First-principles data

In experiments on Sc2Si2O7 (Fd-3m), the density is 4.28 g/cm³ (pyrochlore). In experiments on Sc2Si2O7 (beta (type C), C2/m), the Young's modulus is 229 GPa (ceramic, 300 K, nanoindentation). We ran r2SCAN on pyrochlore Sc2Si2O7 in Fd-3m and found that its shear modulus is 165 GPa, its Young's modulus is 410 GPa, its Poisson ratio is 0.24, its density is 4.28 g/cm³, its hydrostatic bulk modulus is 267 GPa and its universal anisotropy index is 0.13.